Calculated properties

Interstitial O in Cs2ZrO3 [Cmcm] was studied in DFT-r2SCAN, where its E_b of one added O atom equals 0.15 eV, its ΔV on adding one O atom equals 9.1 Å³ and its total magnetic moment of the cell with one extra O atom relative to the pristine cell equals 0.00 Bohr magnetons.

cubic Li₃MgSn₄ [Im3̄m] was studied in DFT-r2SCAN, where its formation energy from the elements equals -0.24 eV/atom.

Within G0W0@HSE06, tetragonal CaFe₂Se₄ [I422] (start: HSE06) is found to have a HSE06+G0W0 band gap of 2.21 eV.

MgZn2Cd3O6 [P3m1] was studied in MACE-MPA-0 (machine-learned potential), where its incompressibility equals 101 GPa.

Within PET-OMat, harmonic (on a structure that the potential relaxed and DFT didn't), orthorhombic MgIrH₃ [Cmcm] (element: H) is found to have a minimum optical mode frequency at Γ from a machine-learning force field (MLFF, imaginary modes negative) of 81 cm⁻¹, a ML-potential frequency of the top Gamma-point phonon excluding the LO shift of 1932 cm⁻¹, a lowest phonon frequency at cell-doubling wavevectors from a machine-learning potential (negative if imaginary) of 10 cm⁻¹, a largest imaginary phonon frequency from a machine-learning potential (given as negative, 0 if none) of 0 cm⁻¹, a MLIP maximum phonon frequency of 1938 cm⁻¹ and an average phonon frequency from a machine-learning interatomic potential of 730 cm⁻¹.

Within r²SCAN+rVV10, rhombohedral In₂Te₂Se [R3m] is found to have a V/N of 32.2 Å³/atom.

orthorhombic W₂Re₄B₃ [Pbcn] was studied in DFT-r2SCAN, where its ρ_calc equals 16.91 g/cm³, its cohesive energy (E_coh) equals 7.20 eV/atom and its DOS at E_F equals 0.503 per eV per atom.

Within DFT-r2SCAN, hexagonal TaMoS₄ [P6̄m2] is found to have a V/N of 19.7 Å³/atom.

orthorhombic RbCuTiTe₃ [C222₁] was studied in DFT-r2SCAN, where its ρ_calc equals 4.71 g/cm³ and its cohesive energy (E_coh) equals 3.50 eV/atom.

Within DFT-PBE, CdAs2O6 [P-31m] is found to have a formation energy from the elements of -1.22 eV/atom.

BaPH [R3m] was studied in DFT-r2SCAN, where its magnetization M equals 0.00 μB per atom.

hexagonal BaAu₂ [P6/mmm] was studied in DFT-PBE, where its magnetization M equals 0.00 μB per atom.

Within r²SCAN+rVV10, CsSi4(SeH)3Se7 [P1] is found to have an incompressibility of 11 GPa.

Within DFT-r2SCAN, orthorhombic VMo₃Ni₂B₄ [Pmm2] is found to have a ρ_calc of 8.30 g/cm³, an E_compound − E_competing phases of 6 meV atom⁻¹, a cohesive energy (E_coh) of 6.12 eV/atom and a DOS at E_F of 0.43 per eV per atom.

cubic perovskite thallium manganese trichloride [Pm3̄m] was studied in r²SCAN+U+rVV10 fit to orders, where its magnon bandwidth from energy mapping equals 18 meV, its Curie–Weiss temperature Θ_CW from exchange parameters fitted to magnetic orderings equals -215 K and its spin-wave velocity (total-energy mapping) equals 7.8 km/s. When it is measured, the Curie-Weiss temperature is -231 K (powder, fit above 160 K).

Within AM05, fcc Ca [Fm-3m] is found to have an incompressibility of 18 GPa. Experiment gives Ca (Fm-3m) a bulk modulus of 17.2 GPa.

Within DFT-PBEsol, tetragonal Cs₄UO₅ [I4/m] is found to have a ρ_calc of 5.54 g/cm³.

Within DFT-PBEsol, bcc elemental potassium (at 6 GPa) is found to have a DOS near E_F (about ±0.2 eV) of 0.721 states/eV per atom, an average v_F of 7.011 10⁵ m/s, a modulus of rigidity (Hill average) of 3.29 GPa, a VRH-averaged elastic modulus E of 9.38 GPa, a single-crystal elastic constant C11 of 22.84 GPa and a single-crystal elastic constant C12 of 20.47 GPa. Experimentally, K (Im-3m) at ambient pressure has a C11 of 4.16 GPa (6 K). Experimentally, K (bcc, Im-3m) at ambient pressure has a shear modulus of 1.3 GPa, a Young's modulus of 3.53 GPa and a C12 of 3.15 GPa (single crystal, 295 K, adiabatic).

monoclinic Cs₂Li₂MgCrTe₄ [C2/m] was studied in DFT-r2SCAN, where its ρ_calc equals 4.26 g/cm³ and its cohesive energy (E_coh) equals 2.98 eV/atom.

LiIn(CN2)2 [Pbcn] was studied in DFT-r2SCAN, where its theoretical minimum direct band gap equals 3.45 eV.

HfGe3O8 [Immm] was studied in DFT-PBEsol, where its incompressibility equals 223 GPa.

Within DFT-PBE, orthorhombic TaW₂Mo [Pmmm] is found to have a formation energy from the elements of -0.11 eV/atom.

monoclinic Cs₂Zn₂Te₅ [C2/m] (element: Te) was studied in r²SCAN, initial state alone, where its mean Te 3d5/2 core-electron binding energy (CEBE) neglecting final-state effects equals 571.30 eV and its largest initial-state Te 3d5/2 core-level shift between any two sites equals 1.47 eV.

Within DFT-r2SCAN, CaHg2Cl6 [C2/m] is found to have an ε_∞ (r2SCAN) of 3.21.

tetragonal BaThIr₂N₂ [P4̄m2] was studied in DFT-r2SCAN, where its smallest principal plasma frequency equals 0.90 eV, its plasma frequency maximized over polarization directions equals 5.39 eV, its r.m.s. velocity on the Fermi surface equals 7.19 10⁵ m/s, its product of bulk resistivity and electron mean free path equals 18.9 10⁻¹⁶ Ω m², its product of bulk resistivity and mean free path along the most favourable axis equals 12.9 10⁻¹⁶ Ω m² and its (ρλ)_max (worst axis) equals 304.5 10⁻¹⁶ Ω m².

monoclinic arsenious sulfide [Cc] was studied in vdW-DF-cx, where its magnetization M equals 0.00 μB per atom.

Within DFT-r2SCAN, hexagonal ScIrSn [P6̄2m] is found to have a ρ_calc of 10.48 g/cm³, an E_compound − E_competing phases of -35 meV atom⁻¹, a cohesive energy (E_coh) of 5.63 eV/atom and a DOS at E_F of 0.44 per eV per atom.

orthorhombic NbIr [Pmma] (on the lattice of WIr) was studied in PBEsol+SOC, where its DOS near E_F (about ±0.2 eV) equals 0.877 states/eV per atom.

rhombohedral potassium lanthanum sulfide [R3̄m] was studied in vdW-DF-C09, where its theoretical energy band gap equals 2.46 eV. As measured, KLaS2 (R-3m) has a band gap of 3.82 eV (doped, band edge in photoluminescence excitation).

Within PET-OMAD-S (machine-learned potential), rhombohedral RbO₃I [R3m] is found to have a single-crystal elastic constant C44 of 16.71 GPa, a maximum zone-centre vibrational frequency of the computational cell of 717.4 cm⁻¹, a ν_VRH of 0.209, a polycrystalline longitudinal elastic wave velocity v_l of 3.162 km/s, a v_t (polycrystal) of 1.918 km/s and an elastic-constant Debye temperature T_D of 241.7 K.

cubic Sc₄GeAs₃ [Pm3̄m] was studied in DFT-r2SCAN, where its ρ(300 K) for 8 nm × 8 nm wire from r2SCAN equals 50.0 uOhm cm.

orthorhombic barium bromide iodide [Pnma] was studied in DFT-r2SCAN, where its formation energy from the elements equals -2.36 eV/atom.